Simulation summary

[r²SCAN+rVV10] AgInSnSe4 in I-4: elastic constant C11 = 43.8 GPa, elastic constant C12 = 24.5 GPa, elastic constant C13 = 28.3 GPa, elastic constant C33 = 46.8 GPa, elastic constant C44 = 22.3 GPa, elastic constant C66 = 22.2 GPa
[r2SCAN] PbMgO3 in R3c, temperature: 300 K: phonon thermal conductivity (κph) = 11 W m⁻¹ K⁻¹, lattice thermal conductivity without isotope scattering = 11 W m⁻¹ K⁻¹, κph with boundary scattering for 100 nm grains = 5.7 W m⁻¹ K⁻¹, lattice thermal diffusivity (D_lat) = 3.9 mm²/s, constant-volume heat capacity = 2.71 MJ/(m³ K), anharmonic phonon linewidth as a percentage of phonon frequency (weighted by heat capacity) = 1.4
[r²SCAN+rVV10] Si0.6Al0.32Zr0.08O0.718N0.748 glass (remark: a learned potential made the glass): mass density (ρ) = 3.195 g/cm³, tensile modulus = 178.266 GPa, average cation coordination number = 4.238, mean bond length = 1.801 Å, formation energy = -2.067 eV atom⁻¹
[r²SCAN+rVV10] AgBi(IO3)4 in Cc: E above hull = 3 meV per atom, cohesive energy = 3.07 eV atom⁻¹, calculated density = 6.10 g/cm³, formation energy per atom including spin-orbit coupling = -0.480 eV atom⁻¹
[MACE-MPA-0 (machine-learned potential)] Rh2CuAl5 in Pm: incompressibility = 136 GPa
[HSE06] CuNbMo2S6 in Pnma: computed band gap = 0.99 eV
[r²SCAN+rVV10] Fm-3m CaS(100) on P4/nmm AgLaOS(102): work of separation per unit area = 1.09 J/m2, shortest interfacial contact distance = 2.26 Å, dipole potential step across the interface = -0.433 eV
[r2SCAN] LaCo2B2 in I4/mmm, (001) biaxial strain, ε = -2%: softest optical mode frequency at q = 0 (negative if unstable) = 123.0 1/cm, 300 K lattice-scattering resistivity in the basal plane = 23.81 uOhm cm, phonon-induced electrical resistivity in the c direction at 300 K = 17.11 uOhm cm, electron-phonon coupling constant λ = 0.330, mean free path le of conduction electrons at 300 K = 7.078 nm [experiment: unstrained LaCo2B2 (I4/mmm): resistivity = 70 μΩ cm (polycrystal, 300 K, DC four-probe)]
[r2SCAN] half-Heusler FeZrTe: static dielectric constant = 34.0
[r2SCAN] LiAgCl2 in P-4m2: V/N = 23.4 A^3/atom
[r²SCAN+rVV10] Ba2HfTe4 in P21/m: elastic constant C44 = 11.5 GPa, elastic constant C55 = 19.1 GPa, elastic constant C66 = 2.8 GPa, elastic constant C15 = -10.5 GPa, elastic constant C25 = -0.3 GPa, elastic constant C35 = 7.8 GPa
[r2SCAN] Cu3Au2Al in Cmmm: intensity reflection coefficient at 450 nm = 51 %, intensity reflection coefficient at 550 nm = 65 %, intensity reflection coefficient at 633 nm = 83 %, intensity reflection coefficient at 650 nm = 85 %
[r²SCANh] RbHf6(CN2)2F21 in C2/m: magnetic moment = 0.00 μ_B/atom
[r²SCAN with HSE06 band edges] Ag5SbS4 in Cmc21, S vacancy, site 4a at 0 0.03 0.65, in the growth that favours it most (remark: further charges may be stable; From another starting structure this defect rearranged the whole cell, so a lower form exists, its energies are upper limits, and its levels may be wrong): formation energy (charge +2, Fermi level at VBM) = 0.24 eV, formation energy (charge 0, Fermi level at VBM) = 0.93 eV
[HSE06] iron arsenide sulfide in Pmn21: computed band gap = 0.00 eV [experiment: FeAsS (P21/c): band gap = 0.78 eV]
[PBEsol] LaLuV2O8 in I-4m2, (001) biaxial strain, ε = +0.5%: static dielectric constant = 13.2